r2SCAN run on Ti2CuAl (space group I4/mmm, tetragonal) finished: formation energy = -0.26 eV/atom
r²SCAN+rVV10 run on Rb8O3 (space group Pm-3m, cubic) finished: formation energy = -0.80 eV/atom
PET-MAD-S 1.6 (machine-learned potential) run on RuWN (space group P4/nmm) finished: lowest optical phonon at the zone centre (negative if imaginary) = 77.47 cm⁻¹
rev-vdW-DF2 run on MnSnCl6 (space group R3, rhombohedral), (0001) plane strained biaxially by +3%, remaining dimensions unchanged finished: mean electron effective mass = 1.15 m_e
r²SCAN+rVV10 run on Fe(OH)2Cl·H2O (space group P1, triclinic) finished: cohesive energy = 3.84 eV/atom
r²SCAN+rVV10 run on ThSe2 (space group Fm-3m, cubic) finished: volume = 28.1 Å³/atom; vs experimental value: ThSe2 (Pnma): volume 25.41 Å³/atom (diffraction)
PET-OMAD-S (machine-learned potential) run on CuAu-ordered Ga2AsSb (space group P-4m2) finished: shear modulus (Hill average) = 32.72 GPa, Young's modulus (Hill average) = 81.60 GPa, elastic constant C11 = 101.8 GPa, elastic constant C12 = 19.74 GPa, elastic constant C13 = 39.42 GPa, elastic constant C33 = 82.86 GPa
HSE06 run on CoFeF6 (space group R-3, rhombohedral) finished: calculated least direct gap = 4.12 eV, density = 3.55 g/cm³
PBEsol+D3 run on Ga4AsP3 (space group P-43m, cubic) finished: volume = 20.7 Å³/atom
r²SCAN+rVV10 run on SrCa2ThS4 (space group P6_3/mmc, hexagonal) finished: net magnetic moment = 0.00 μB/atom
r²SCAN+rVV10, from the Fermi surface run on distorted 1T-NbTe2 finished: mean plasma frequency = 2.08 eV
PET-OMat-S (machine-learned potential) run on GeGaSbSe4 (space group I-4m2, tetragonal) finished: lowest optical phonon at the zone centre (negative if imaginary) = -129.3 cm⁻¹
r2SCAN run on K2Sr2W3O12 (space group C2, monoclinic) finished: volume = 18.0 Å³/atom
r²SCAN+rVV10 run on BaSrSn (space group P4/nmm) finished: mean electron effective mass = 0.14 m_e
r2SCAN run on SrPd2Ga (space group R-3m) finished: density = 6.99 g/cm³, cohesive energy = 3.94 eV/atom, states at Fermi level = 0.441 per eV per atom
PBE run on LaFe2Ga2 (space group I4/mmm, tetragonal) finished: formation energy = -0.24 eV/atom